DFT results

CsMnF$_4$·2H$_2$O [C2/c, No. 15] / r²SCAN+U / Curie–Weiss temperature 0.15 K [observed: CsMnF4(H2O)2 (phase not stated): Curie-Weiss temperature -2.3 K (Curie-Weiss fit from 8 K to room temperature)]
CdZn4Te5 [I-4] / PET-OMat-S (machine-learned potential) (remark: without LO-TO splitting) / ω$_{max}$(Γ) 169 cm⁻¹
trigonal BeF$_2$(10$\bar{1}$0) covered by orthorhombic BaCO$_3$(100) / r²SCAN+rVV10 with HSE06 band edges / hole barrier from BaCO$_3$ into BeF$_2$ 4.26 eV / electron barrier from BeF$_2$ into BaCO$_3$ -0.54 eV
C35H27N3O2 [C2] / r²SCAN+rVV10 / convex hull distance ΔE$_{hull}$ 208 meV per atom / energy of cohesion 5.29 eV per atom / volumetric mass density 1.34 g/cm³
BiSb3Te3S3 [Cm] / HSE06+SOC / intrinsic σ/τ at 300 K 0.0029 ×10¹⁸ per Ω m s / intrinsic σ/τ at 600 K 0.11 ×10¹⁸ per Ω m s / intrinsic σ/τ at 900 K 0.52 ×10¹⁸ per Ω m s
cadmium gallium selenide (CdGa$_2$Se$_4$) [P$\bar{4}$2m, No. 111] / HSE06 / calculated band gap 1.93 eV [observed: CdGa2Se4 (I-4): band gap 2.43 eV (single crystal, photoelectric measurements)]
ordered W$_{0.25}$Mo$_{0.75}$Cr [Pmmm, No. 47] / r²SCAN / formation energy 0.17 eV per atom
3R-indium monoselenide, nanosheet, number of layers: 2 / rVV10 / cleavage energy 0.33 J m⁻²
C14H14N4O4 [P-1] / HISS / calculated E$_g$^dir 3.961 eV
P4/nmm BiOF(001) on Cmce BaB2Se6(001) / r²SCAN+rVV10 with HSE06 band edges / hole barrier from BiOF into BaB$_2$Se$_6$ -2.16 eV
Sn$_2$PtS$_3$Se$_3$ [P3m1, No. 156], ε_[0001] = +1.2%, uniaxial / rVV10 / lowest ω$_{opt}$(Γ) (< 0 if imaginary) 21.09 cm⁻¹
RbHBrCl [Cm] / r²SCAN+rVV10 / electron DOS effective mass 0.45 m₀ / conduction band effective density of states N$_c$ at 300 K 7.6e+18 cm^-3 / gap to the next-higher conduction band 1.46 eV / hole eff. mass 2.9 m₀ / valence-band density-of-states effective mass 6.5 m₀ / N$_V$ (300 K) 4.2e+20 cm^-3
TeSe3O [P1], Se vacancy, site 1a at 0.12 0.56 0.36, in the growth that favours it most / r²SCAN+rVV10 with HSE06 band edges (remark: further charges may be stable; From another starting structure this defect rearranged the whole cell, so a lower form exists, its energies are upper limits, and its levels may be wrong) / formation energy with the Fermi level at midgap 0.39 eV
K$_{14}$In$_4$O$_{13}$ [P2$_1$/c, No. 14] / r²SCAN+SOC / valence-band spin splitting 0.00 meV / valence-band spin-splitting constant 0.00 eV Å / conduction-band spin splitting Δ$_c$ 0.00 meV / spin-splitting coefficient α for conduction electrons 0.00 eV Å
lutetium nickel borocarbide (LuNi$_2$B$_2$C) [I4/mmm, No. 139] / r²SCAN / absorption cross section per unit volume of a small sphere in water from 400 to 700 nm 17 μm²/μm³ / absorption cross section per unit volume of a small sphere in water from 700 to 1350 nm 5.9 μm²/μm³
B$_2$BiAs [P$\bar{4}$m2, No. 115] / r²SCAN+rVV10 / formation energy 0.44 eV per atom
Cu$_2$ZnAl [P4/mmm, No. 123] / r²SCAN / Zn quadrupolar coupling magnitude 0.486 MHz / highest-frequency Zn NQR line 0.146 MHz / Al-site V$_{zz}$ 0.02 ×10²¹ V/m²
Pm-3m ScRh3(110) on F-43m ZnS(110) / r²SCAN+rVV10 (remark: this method failed a lab check: work of separation) / work per unit area to separate the interface into two free surfaces 2.36 J m⁻²
YCrSeO$_6$ [P$\bar{3}$1c, No. 163] / r²SCAN+U and HSE06 / frequency of the highest polar LO mode 759 cm⁻¹
Zn4S2SeTe [P3m1], -2% uniaxial strain along [0001] / r²SCAN / mean transverse normal strain 0.478 %
KCe$_2$S$_4$ [Pnma, No. 62] / r²SCAN+rVV10 / formation energy -2.10 eV per atom
Au$_3$In$_2$Ga [Cmcm, No. 63] / r²SCAN / color coordinate L* 90 / CIELAB a* -1 / b* (CIELAB color) -1 / C*$_{ab}$ 1
hexagonal AlN(10$\bar{1}$0)/orthorhombic LaYO$_3$(110) / r²SCAN+rVV10 / work per unit area to separate the interface into two free surfaces 2.62 J m⁻² / shortest nearest-neighbor distance across the interface 1.75 angstrom / dipole-induced potential shift at the interface 2.22 eV
Hf$_6$VSb$_2$ [P$\bar{6}$2m, No. 189] / PBEsol+DMFT / largest long-lived d-shell local moment in the paramagnetic state 0.267 μ_B / largest instantaneous d-shell moment m$_{inst}$ 1.888 μ_B / QP mass enhancement 1.070
Yb2Zn3Ge3 [C2/m] / r²SCAN / Yb 5d partial density of states at the Fermi level per eV per Yb atom 0.24 / Yb 4f partial density of states at the Fermi level per eV per Yb atom 1.46 / Zn 3d partial density of states at the Fermi level per eV per Zn atom 0.009 / Ge 4s partial density of states at the Fermi level per eV per Ge atom 0.012 / Ge 4p partial density of states at the Fermi level per eV per Ge atom 0.26
ordered PtSe$_{1.5}$S$_{0.5}$ [P$\bar{3}$m1, No. 164] / r²SCAN+rVV10 / convex hull distance ΔE$_{hull}$ 4 meV per atom / energy of cohesion 4.34 eV per atom / volumetric mass density 8.82 g/cm³ / formation enthalpy with spin-orbit coupling -0.433 eV per atom
Ca3UZr2N6 [C2/m] / r²SCAN / mean atomic volume 13.8 Å³/atom
B$_5$N$_4$P [Imm2, No. 44] / PET-OMat-S (machine-learned potential) / isotropic shear modulus μ (Hill approximation) 279.2 GPa / E$_{Hill}$ 635.1 GPa / ν$_H$ 0.137 / hardness (Vickers, empirical estimate) 42.17 GPa / isotropic aggregate V$_P$ 14.04 km s⁻¹ / polycrystalline shear wave velocity 9.103 km s⁻¹
SrAu4S3 [P21/m] / r²SCAN / mean atomic volume 24.0 Å³/atom
La$_2$ScPd$_3$Ge$_4$ [P$\bar{4}$m2, No. 115] / r²SCAN / λ$_{dip}$ (reflectance) 560 nm / minimum reflectance of the dip 46 %
strontium copper oxychloride (Sr$_2$CuO$_2$Cl$_2$) [I4/mmm, No. 139] / rev-vdW-DF2 / calculated band gap 0.00 eV [observed: optical gap 2.0 eV (roughly, at the peak of the charge-transfer exciton, at an unstated temperature, from the optical absorption spectrum)]
Dy$_2$CuGe$_4$O$_{12}$ [P$\bar{1}$, No. 2] / r²SCAN+U / θ$_{CW}$ without 4f moments -0.78 K